Computed values

Q: What does r2SCAN give for YZr₂CuGa₂ intermetallic [Cmcm, No. 63]?
A: The shear elastic modulus is 47 GPa and the E is 121 GPa.

Q: What does r2SCAN give for TbThN₂F [P3m1, No. 156]?
A: The ΔE_f is -2.52 eV per atom.

Q: What does optB86b-vdW give for Bi₂Ge₂S₅ [P3̄m1, No. 164]?
A: The V/N is 23.3 Å3/atom.

Task: estimate the r2SCAN result for CaCu₄Mn₃O₁₂ (calcium copper manganese oxide) [Im3̄, No. 204].
Answer: site magnetic moment (max.) 3.14 μ_B, spontaneous magnetization 0.00 T, Fermi-level spin polarization magnitude 0.0 % and ferromagnetic stabilization energy relative to the lowest competing magnetic order -42 meV per magnetic atom

Task: estimate the r2SCAN+U result for Co₂O(PO₄) [P1̄, No. 2].
Answer: D_calc 4.56 g cm⁻³ and decomposition energy (negative if stable) 58 meV atom⁻¹

Task: estimate the PBE result for KCu₂NbSe₄ (potassium copper niobium selenide) [Ama2, No. 40] (biaxially strained by -2.4% in the (001) plane).
Answer: E_strain 4.254 meV atom⁻¹ and mean biaxial stress (tension positive) -1.022 GPa

Q: What does LDA give for zinc-blende GaP [F4̄3m, No. 216]?
A: The effective mass of electrons is 0.31 mₑ.
Measurements on it find an electron mass of 0.35 m_e (zincblende, X minimum).

Task: estimate the MACE-MPA-0 (machine-learned potential) result for CaCN₂ [R3̄m, No. 166].
Answer: V/N 15.1 Å3/atom
In the lab, CaCN2 (R-3m) shows a volume of 14.54 Å³/atom (diffraction).